Computed values

* Y12Rh6In in Im-3: DFT-r2SCAN DOS at the Fermi level 0.67 per eV per atom
* NiP3O9 in No. 56: r2SCAN+U shifted to the HSE06 gap computed absorption onset relative to the band gap 0.30 eV, direct-transition absorption onset at α = 10 × 10⁴ cm⁻¹ 2.30 eV, α_dir(589 nm) 0.66 per μm, ideal solar cell efficiency for a 0.5 μm thick absorber with direct absorption only 16.8 %
* CdAgCa2 in No. 123, at the lattice parameters of Ca2AgIn: r2SCAN+SOC electronic DOS in a window of about ±0.2 eV centered on the Fermi energy 0.719 states/eV per atom, Fermi-surface average of vF 5.595 10⁵ m/s
* ordered In0.5Ga0.5P in No. 65, under an applied pressure of 6 GPa: DFT (LDA) V/N 21.8 Å3/atom
* P3121 BeF2 (10-11) covered by Fm-3m BaSe (100): r2SCAN+rVV10 with HSE06 band edges valence band offset Ev(film) − Ev(substrate) 6.88 eV, conduction band offset Ec(film) − Ec(substrate) -1.52 eV
* Mn5Ge in No. 2: DFT-r2SCAN computed bandgap 0.00 eV
* GaZn2SrGe in No. 44: DFT-r2SCAN C_abs/V of a small sphere in water (400–700 nm) 10 μm²/μm³, C_abs/V of a small sphere in water (700–1350 nm) 6.6 μm²/μm³
* AgSr3 in No. 123: DFT-r2SCAN atomisation energy per atom 2.17 eV/atom, theoretical density 3.66 g/cm³
* Ru2LaSi2N in No. 139: DFT-r2SCAN imaginary dielectric function ε2 (interband only) at 3 eV 8.8, imaginary dielectric function ε2 (interband only) at 5 eV 6.0
* LaLiCs2I6 in No. 164: r2SCAN+rVV10 shifted to the HSE06 gap refractive index at 589 nm (E ⊥ c) 2.02, c-axis refractive index at 589 nm 2.03
* monolayer HfS2 on a Co (10-10) electrode: r2SCAN+rVV10 unrelaxed W_sep 1.41 J m⁻², height of the monolayer above the substrate surface 1.70 Å, work function Φ of the contact 4.84 eV, change in vacuum level upon adsorption of the 2D material 0.149 eV
* GaNi3Pt4 in No. 139: DFT-PBEsol formation energy from the elements -0.27 eV/atom
* RuCrTi2 in No. 123: DFT-r2SCAN formation energy from the elements -0.38 eV/atom
* Cu2AgSbS4(102) slab in No. 121: r2SCAN+rVV10 electron work function 5.60 eV
* FeSr2F7 in No. 14, T = 300 K: r2SCAN+U frequency ω at which the normalized cumulative κL reaches 50% 48 cm^-1, frequency ω at which the normalized cumulative κL reaches 90% 131 cm^-1
* bismuth disulfide in No. 12: r2SCAN+rVV10 rate of change of the band gap with pressure -34.7 meV/GPa, computed volume deformation potential of the band gap aV 1.15 eV, computed dE_g^dir/d ln V 0.44 eV, B 33.1 GPa [expt.: bulk modulus = 35.5 GPa (monoclinic high-pressure phase, powder XRD in diamond anvil cell)]